BBrO3Sn2 in #150 by GGA-PBEsol -> cell volume per atom 18.9 Å³ per atom
infinite-layer CuO2Sr, +0.8% (001) biaxial strain by optPBE-vdW -> frequency of the lowest Γ-point optical mode (negative values denote imaginary frequencies) 138.0 cm-1
Tl3PaPu3S8 in R-3m by r²SCAN+rVV10 shifted to the HSE06 gap -> theoretical onset energy in excess of the band gap E_g 0.02 eV, energy at which direct absorption first reaches 10 per micrometre 1.87 eV, direct absorption coefficient at 589 nm 28 per μm, theoretical maximum power conversion efficiency of a 0.5 μm thick solar cell from direct absorption 23.2 %
YRhZnGe2 in I-4m2 by r²SCAN -> formation energy per atom -0.70 eV/atom
chalcopyrite As2BeSi(101), outermost layer a half-occupied layer of As, subsurface Be by r²SCAN -> surface energy averaged over both terminations 1.15 J/m2, unoccupied surface-state position below the conduction band edge 0.88 eV, average tensile surface stress (τ_11 + τ_22)/2 2.7 N/m
LuSF in P4/nmm by HSE -> cell volume per atom 15.5 Å³ per atom; vs observed: LuSF (R-3m): volume = 18.72 Å³/atom (diffraction)
MnO4Zr in #13 by HSE -> maximum absolute local magnetic moment on Mn (atomic-sphere integration) 2.55 μ_B
CaO6Y2Zr in #146, missing Zr atom (VZr) by r²SCAN with HSE06 band edges -> number of unpaired electrons in the +4 charge state 0.00, number of unpaired electrons in the +3 charge state 1, number of unpaired electrons in the +2 charge state 0.00, number of unpaired electrons in the 0 charge state 0.00, number of unpaired electrons in the -1 charge state 1, number of unpaired electrons in the -2 charge state 0.00
ScSiTe3 in #162, mobile electrons by HSE06 with spin–orbit coupling -> peak thermoelectric power factor per relaxation time at room temperature 12 ×10¹⁰ W/(m K² s), peak thermoelectric power factor per relaxation time at 600 K 28 ×10¹⁰ W/(m K² s), peak thermoelectric power factor per relaxation time at 900 K 41 ×10¹⁰ W/(m K² s)
Mg3Pt2Y in #26 by r²SCAN -> PDOS(E_F) of yttrium 4d orbitals per eV per atom of Y 0.85, PDOS(E_F) of platinum 5d orbitals per eV per atom of Pt 0.14
AgNi2Si(110) in #123, d_slab = 5.8 Å by HSE (remark: doubtful: it includes the strain energy of another functional's geometry) -> γ_surf 1.32 J/m2
BaCdOS in #186 by r²SCAN shifted to the HSE06 gap -> n_∞ 2.11, ε_inf 4.44, real part of the complex refractive index at 589 nm 2.20, birefringence Δn at long wavelengths 0.130, birefringence value (Δn) at λ = 589 nm 0.164, Abbe number 14
As3Ga3Ir4Se6 in #148 by r²SCAN+rVV10 -> net magnetization 0.00 μB per atom
P63/mmc Ti(0001) on Fm-3m K2Te(111) by r²SCAN+rVV10 with HSE06 band edges (remark: this method failed a lab check: a barrier's change between two metals on one substrate) -> Schottky barrier Φ_n -0.131 eV, Schottky barrier Φ_p 2.91 eV
AsBe2Ge2P3 in #5, antisite As on the P sublattice (AsP), 4c site (0.25, 0.26, 0.77), most favorable growth conditions for this defect by r²SCAN with HSE06 band edges -> charge-state 0 formation energy (E_F at the VB maximum) 0.05 eV
ScRuSi in Pnma by r²SCAN -> bulk modulus K 162 GPa
CsLiBi2Se4 in Cmcm by r²SCAN+rVV10 -> average Bader charge of Cs 0.78 e, average Bader charge of Li 0.87 e, average Bader charge of Bi 1.18 e, average Bader charge of Se -1.00 e
Ga2HgS3Se in #1 by r²SCAN -> electron effective mass 0.21 m_e
HfP4Zr3 in #156 by r²SCAN -> stiffness matrix element C11 222 GPa, stiffness matrix element C12 96.1 GPa, stiffness matrix element C13 101 GPa, stiffness matrix element C33 265 GPa, stiffness matrix element C44 128 GPa, stiffness matrix element C14 0.1 GPa
BiKSSe in #160 by r²SCAN (remark: doubtful) -> directionally averaged hole effective mass (harmonic mean) 1.676 m_e
La2O6W in #19, T = 300 K by r²SCAN -> phonon thermal conductivity 2.3 W/m·K, lattice thermal conductivity κ_pure of isotopically pure material 2.3 W/m·K, lattice thermal conductivity of a polycrystal with 100 nm grains 1.7 W/m·K, lattice thermal diffusivity 1.1 mm²/s, C_V 2.21 MJ/(m³ K), anharmonic phonon linewidth as a percentage of phonon frequency (weighted by heat capacity) 2.7
Ga2MgRh4Sc in #123 by r²SCAN -> stiffness matrix element C11 297 GPa, stiffness matrix element C12 113 GPa, stiffness matrix element C13 122 GPa, stiffness matrix element C33 289 GPa, stiffness matrix element C44 91.1 GPa, stiffness matrix element C66 86.9 GPa
Ba4IrLiO12W2 in #123 by r²SCAN+U -> G-modulus 80 GPa, modulus of elasticity 202 GPa
SnTa2Ti in #63 by r²SCAN -> theoretical band gap including spin-orbit coupling 0.00 eV